Simulation summary

We ran rev-vdW-DF2 on a two-dimensional crystal of SnPt2S6 (space group C2/m) (1L nanosheet) and found that its cleaving energy is 0.28 J/m2.

We ran PBEsol on the (110) facet of PbGeSSe (space group Pmn2_1) (7.6 Å slab) and found that its calculated bandgap is 0.63 eV.

When Rb2TaF6 (space group I4/mmm) is calculated with r²SCAN+rVV10 (remark: the magnetic order is undecided), the maximum local moment m_max is 0.38 μ_B, the magnetisation μ0M is 0.00 T and the energy of the lowest non-ferromagnetic order relative to the ferromagnetic state is -1 meV per magnetic atom.

We ran r2SCAN on LaAu5 (space group F-43m) and found that its calculated bandgap is 0.00 eV.

When sodium magnesium fluoride (space group Cmcm) is calculated with r2SCAN, the static relative permittivity is 6.0.

We ran PBEsol on ordered Mg0.5Cd0.5Se (space group R-3m) and found that its frequency of the lowest Γ-point optical mode (negative values denote imaginary frequencies) is 68.17 cm-1, its κl,avg (300 K) is 1.728 W/(m·K), its in-plane (⊥ c) lattice thermal conductivity at 300 K is 1.745 W/(m·K), its κL,c(300 K) is 1.694 W/(m·K) and its average lattice thermal conductivity of the isotopically pure crystal at 300 K is 1.738 W/(m·K).

When the (100) facet of ordered Sn0.5Si0.5O2 (space group Pmn2_1) (9.0 Å slab) is calculated with MACE-MPA-0 (machine-learned potential), the surface energy per unit area is 1.10 J/m2.

We ran r2SCAN on CuPS3 (space group P4_2/mnm) and found that its magnetic moment per atom is 0.00 μB per atom.

When La2Y4O9 (space group C2/m) is calculated with PBE, the mean atomic volume is 15.1 Å3/atom.

When Al3PAsSb (space group Imm2) is calculated with PBEsol, the polycrystalline longitudinal elastic wave velocity vl is 5.750 km s⁻¹, the transverse wave speed cT in a polycrystalline solid is 3.200 km s⁻¹ and the Debye temperature (elastic) is 367.7 K.

We ran r²SCAN+D4 on Sb2O2(SO4) (space group C2/c) and found that its density is 4.50 g/cm^3 and its E_hull (compound itself excluded from the hull) is 19 meV atom⁻¹. Experiment gives Sb2O2(SO4) (phase not stated) a density of 4.89 g/cm³ (listed as specific gravity).

We ran HSE06 on ferroferric oxide (space group Imma) and found that its maximum local moment m_max is 3.99 μ_B, its magnetisation μ0M is 0.63 T and its energy of the lowest non-ferromagnetic order relative to the ferromagnetic state is -187 meV per magnetic atom. Measurements on Fe3O4 (Fd-3m) find an ordered moment of 3.82 μB (single crystal, for Fe, 298 K, A (tetrahedral) site, 1.2% Ti, room temperature uncertain) and a saturation magnetisation of 0.603 T (bulk value).

When ordered SnI1.5Br0.5 (space group Pmn2_1) is calculated with r²SCAN+rVV10, the mean atomic volume is 37.1 Å3/atom.

When cubic trivanadium silicide (at 3 GPa) is calculated with PBEsol, the average DOS within approximately ±0.2 eV of the Fermi level is 1.470 states/eV per atom.

When delafossite CuAlO2 (space group R-3m) (+1% biaxial strain in the (0001) plane, other dimensions held) is calculated with PBEsol (remark: without LO-TO splitting), the top zone-centre optical mode is 743 cm-1. As measured, unstrained CuAlO2 (rhombohedral delafossite, R-3m) has a highest zone-centre phonon of 767.2 cm⁻¹ (Raman spectroscopy).

When B3N2P (space group I-4m2) is calculated with GFN1-xTB (tight binding), the Hill shear modulus is 231.3 GPa, the Young's modulus E in the Hill approximation is 542.8 GPa, the elastic stiffness coefficient c11 is 621.4 GPa, the elastic stiffness coefficient c12 is 54.90 GPa and the elastic stiffness coefficient c13 is 151.3 GPa.

We ran SCAN on KLiTe (space group P4/nmm) and found that its mean atomic volume is 29.9 Å3/atom. As measured, KLiTe (P4/nmm) has a volume of 30.12 Å³/atom (diffraction).

When anatase (titania) is calculated with SevenNet-0 (machine-learned potential), the mean atomic volume is 11.7 Å3/atom. In the lab, it shows a volume of 11.35 Å³/atom (298 K, diffraction).

We ran PBE on TaVMoP3 (space group P3m1) and found that its mean atomic volume is 14.6 Å3/atom.

When CdPbSnSe3 (space group P3m1) is calculated with PBEsol (remark: doubtful: the gap is so narrow that the bands may be crossed or inverted), the calculated Eg^dir is 0.165 eV.

We ran r²SCAN+rVV10 on Tl2Hg3Se4 (space group C2/c) (remark: without LO-TO splitting) and found that its top zone-centre optical mode is 238 cm-1.

When rock-salt lithium chloride is calculated with PBEsol, the mean atomic volume is 16.2 Å3/atom. In experiments on it, the volume is 17.00 Å³/atom (diffraction).

We ran r2SCAN on Ba3Se2Cl2 (space group R-3m) and found that its magnetic moment per atom is 0.00 μB per atom.

When neutral V_Ag in AgHgAsS3 (space group Cc) (36-atom simulation cell) is calculated with PBEsol, the total magnetization of the cell is 0.965 μ_B and the maximum local spin moment is 0.166 μ_B.